First-principles data

C5H6N4O (P2_1/c, no. 14) was studied in r2SCAN+rVV10, where its calculated band gap E_g equals 2.54 eV.

Within mBEEF, ordered Mg0.8Zn0.2Se (R3m, no. 160) (at 3 GPa) (remark: doubtful: the cell isn't fully relaxed) is found to have a calculated band gap E_g of 2.96 eV.

Within B3PW91, Pb2H2Cl4 (P2_1/c, no. 14) is found to have a calculated band gap E_g of 1.87 eV.

Cs3Tm3NpS8 (R-3m, no. 166) was studied in HSE06 (remark: 4f levels left out), where its calculated band gap E_g equals 2.92 eV.

Within PBEsol, MgTaCo2 (P4/mmm) (+0.8% biaxial strain in the (001) plane) is found to have a calculated band gap E_g of 0.00 eV.

Within evGW@r2SCAN, Sr2IrH5 (I4mm, no. 107) (+1.2% uniaxial strain along [001]) is found to have a calculated band gap E_g of 1.87 eV.

CrIr3 (Pm-3m, no. 221) was studied in LDA, where its calculated band gap E_g equals 0.00 eV.

ScZrIr2 (P4/mmm, no. 123) was studied in r2SCAN, where its calculated band gap E_g equals 0.00 eV.

Within r2SCAN, Tm3Ni6Ga2 (Im-3m, no. 229) (remark: 4f levels left out) is found to have a calculated band gap E_g of 0.00 eV.

Within HSE06, NdSb5O12 (R-3m, no. 166) (remark: 4f levels left out) is found to have a calculated band gap E_g of 4.66 eV.

Sc2RuCu (Fm-3m, no. 225) was studied in HSE06, where its calculated band gap E_g equals 0.00 eV.

Within HSE06, MgGa2SiN4 (Pmn2_1, no. 31) is found to have a calculated band gap E_g of 4.45 eV.

ScRhIr6 (Fm-3m, no. 225) was studied in HSE06, where its calculated band gap E_g equals 0.00 eV.

Within HSE06, Cs2AuTaS4 (Fddd) is found to have a calculated band gap E_g of 3.17 eV.

Within G0W0 with spin-orbit coupling, Zn3Al2Te6 (R3) is found to have a calculated band gap E_g of 2.69 eV.

Within HSEsol, 3R-TaSe2 (R3m) (+3% shear strain between [1-100] and [11-20]) is found to have a calculated band gap E_g of 0.00 eV. When unstrained TaSe2 (R3m) is measured, the band gap is 0 eV (a metal, no gap).

Within HSE06, La2LuScO6 (P3m1) is found to have a calculated band gap E_g of 5.18 eV.

GaVO4 (Cmcm, no. 63) was studied in HSE06, where its calculated band gap E_g equals 4.88 eV.

Au3InGe (P2_1/m, no. 11) was studied in HSE06, where its calculated band gap E_g equals 0.00 eV.

HfCoAs (Pnma) was studied in r2SCAN, where its calculated band gap E_g equals 0.00 eV.

Within HSE06, Sr3RuN3 (P6_3/m, no. 176) is found to have a calculated band gap E_g of 0.00 eV.

Within HSE06, RuIr3O8 (Immm, no. 71) is found to have a calculated band gap E_g of 0.00 eV.

Within HSE06, WCo4Au4 (Cm, no. 8) (on the lattice of WCo4Rh4) is found to have a calculated band gap E_g of 0.00 eV.

chalcopyrite ZnSiAs2 was studied in r2SCAN+rVV10, where its calculated band gap E_g equals 1.36 eV. When ZnSiAs2 (I-42d) is measured, the band gap is 1.74 eV (chalcopyrite, 300 K).